compound & symmetry & experiment & functional & remark & result \\
\hline
monoclinic Li4CuMn3(PO4)4 & Pm, no. 6 & - & r2SCAN+U & - & calculated direct band gap 0.58 eV \\
Tb2SnS5 & Pbam & - & HSE06 hybrid DFT & 4f levels left out & calculated direct band gap 0.99 eV; calculated Eg^SOC 0.93 eV \\
monoclinic GeAsSe & C2/m, no. 12 & - & HSE06 hybrid DFT & - & calculated direct band gap 1.20 eV; calculated Eg^SOC 1.07 eV \\
V2SiO4 & Imma & - & HSE06 hybrid DFT & - & calculated direct band gap 3.08 eV \\
3R-CuRhO2 & - & band gap 1.9 eV (3-layer polytype, powder, absorption edge in diffuse reflectance) & HSE06 hybrid DFT & - & calculated direct band gap 3.01 eV; calculated Eg^SOC 2.27 eV \\
orthorhombic CaCu2O2 & Pnma, no. 62 & - & HSE06 hybrid DFT & - & calculated direct band gap 2.95 eV \\
CaAuScTe3 & P21/m & - & HSE06 hybrid DFT & - & calculated direct band gap 0.63 eV; calculated Eg^SOC 0.41 eV; calculated direct band gap with SOC 0.51 eV \\
rhombohedral Li2CaNiO3 & R3m, no. 160 & - & HSE06 hybrid DFT & - & calculated direct band gap 5.34 eV \\
cubic CaNpF6 & Fm-3m, no. 225 & - & r2SCAN+U & - & calculated direct band gap 3.02 eV; calculated Eg^SOC 2.77 eV \\
cubic InGa3Sb4 & P-43m, no. 215 & Ga0.75In0.25Sb (alloy, F-43m): band gap 0.5 eV (polycrystal, 300 K, electrical and optical) & HSE06 hybrid DFT & - & calculated direct band gap 0.44 eV \\
trigonal Y2CBr2 & P-3m1, no. 164 & - & r2SCAN+rVV10 & - & calculated direct band gap 1.18 eV \\
triclinic Na5P3O10·6H2O & P-1, no. 2 & - & HSE06 hybrid DFT & - & calculated direct band gap 6.45 eV; calculated Eg^SOC 6.45 eV \\
monoclinic CuZrO3 & P21/m, no. 11 & - & r2SCAN meta-GGA & - & calculated direct band gap 0.91 eV \\
monoclinic C5H11MnNO6 & Cc, no. 9 & - & HSE06 hybrid DFT & - & calculated direct band gap 4.96 eV \\
orthorhombic CsSe4 & Pbcm, no. 57 & - & HSE06 hybrid DFT & - & calculated direct band gap 1.67 eV; calculated Eg^SOC 1.62 eV \\
orthorhombic Fr2PtSb2 & Cmcm, no. 63 & - & r2SCAN meta-GGA & - & calculated direct band gap 1.05 eV \\
orthorhombic KCuTeS3 & Cmcm, no. 63 & - & HSE06 hybrid DFT & - & calculated direct band gap 0.53 eV; calculated Eg^SOC 0.35 eV; calculated direct band gap with SOC 0.48 eV \\
trigonal BeZrN2 & P3m1, no. 156 & - & HSE06 hybrid DFT & - & calculated direct band gap 3.61 eV \\
orthorhombic CaZrO3 & Pnma, no. 62 & - & HSE06+D3 & - & calculated direct band gap 5.74 eV \\
monoclinic Tl2Mg(SO4)2·6H2O & P21/c, no. 14 & - & HSE06 hybrid DFT & - & calculated direct band gap 6.13 eV; calculated Eg^SOC 5.80 eV; calculated direct band gap with SOC 5.83 eV \\
monoclinic Ag3MnBr8 & C2/m, no. 12 & - & HSE06 hybrid DFT & - & calculated direct band gap 0.66 eV \\
tetragonal BaCu2O2 & I41/amd, no. 141 & - & HSE06 hybrid DFT & - & calculated direct band gap 2.58 eV; calculated Eg^SOC 2.55 eV \\
cubic Ra2LuAmO6 & Fm-3m, no. 225 & - & HSE06 hybrid DFT & - & calculated direct band gap 3.06 eV \\
rhombohedral C12H24B2F8Na5NdO21 & R32, no. 155 & - & HSE06 hybrid DFT & 4f levels left out & calculated direct band gap 6.98 eV \\